Computed values

We ran r²SCAN+U on MnO in P21/c and found that its magnetic moment is 0.00 Bohr magnetons per atom. When Fe<sub>5</sub>Al<sub>3</sub> in Im-3m is calculated with DFT-PBEsol, the magnetic moment is 0.55 Bohr magnetons per atom. We ran r²SCAN+rVV10 on ordered GdOBr<sub>0.5</sub>Cl<sub>0.5</sub> in P4mm and found that its magnetic moment is 0.00 Bohr magnetons per atom. We ran r²SCAN+U on Sr<sub>4</sub>CoSbO<sub>8</sub> in Cmmm and found that its magnetic moment is 0.00 Bohr magnetons per atom. We ran DFT (r2SCAN) on Sr<sub>3</sub>Fe<sub>2</sub>O<sub>4</sub>Cl<sub>2</sub> in I4/mmm and found that its magnetic moment is 0.69 Bohr magnetons per atom. When ScHfZnGa in P4mm is calculated with DFT (r2SCAN), the magnetic moment is 0.02 Bohr magnetons per atom. When ZnCoS<sub>2</sub> in I-42d is calculated with DFT (r2SCAN), the magnetic moment is 0.00 Bohr magnetons per atom. When Y<sub>3</sub>Re<sub>7</sub>In<sub>2</sub> in R-3m is calculated with DFT (r2SCAN), the magnetic moment is 0.00 Bohr magnetons per atom. We ran DFT (r2SCAN) on RbCaZnF<sub>6</sub> in Imma and found that its magnetic moment is 0.00 Bohr magnetons per atom. We ran DFT (r2SCAN) on Li<sub>2</sub>YPaSe<sub>4</sub> in P2/m and found that its magnetic moment is 0.00 Bohr magnetons per atom. When BeAlAsTe in R3m is calculated with DFT (r2SCAN), the magnetic moment is 0.00 Bohr magnetons per atom. When AcHgH<sub>2</sub>F<sub>8</sub> in P-1 is calculated with DFT (r2SCAN), the magnetic moment is 0.00 Bohr magnetons per atom. We ran revPBE+D3 on CrOCl in Pmmn (remark: in its own antiferromagnetic order) and found that its magnetic moment is 0.00 Bohr magnetons per atom. We ran DFT (r2SCAN) on Y8VNi7Bi8 in F-43m and found that its magnetic moment is 0.00 Bohr magnetons per atom. We ran r²SCAN-L on HfFe<sub>2</sub> in Fd-3m and found that its magnetic moment is 1.12 Bohr magnetons per atom. In the lab, it shows a saturation moment per atom of 1.12 μB (4.2 K, saturation magnetization). We ran DFT (r2SCAN) on Th3PN6 in Cmc21 and found that its magnetic moment is 0.07 Bohr magnetons per atom. We ran r²SCAN+rVV10 on MnTaS<sub>4</sub> in P2/m and found that its magnetic moment is 0.65 Bohr magnetons per atom. When Co<sub>4</sub>B<sub>6</sub>O<sub>13</sub> in I-43m is calculated with r²SCAN+U, the magnetic moment is 0.00 Bohr magnetons per atom. We ran DFT (r2SCAN) on NaY<sub>2</sub>BiS<sub>2</sub> in P-3m1 and found that its magnetic moment is 0.00 Bohr magnetons per atom. We ran DFT (r2SCAN) on Ca<sub>3</sub>YTiNb<sub>3</sub>O<sub>12</sub> in Pc and found that its magnetic moment is 0.00 Bohr magnetons per atom. When Li6Sr5 in Cmmm is calculated with DFT-PBEsol, the magnetic moment is 0.00 Bohr magnetons per atom. When HgIrCl6 in C2 is calculated with r²SCAN+rVV10, the magnetic moment is 0.12 Bohr magnetons per atom. We ran DFT (r2SCAN) on YTaC<sub>2</sub> in R-3m and found that its magnetic moment is 0.00 Bohr magnetons per atom. When monoclinic Cs2Ag2US4 in C2/m is calculated with r²SCAN+rVV10, the magnetic moment is 0.22 Bohr magnetons per atom.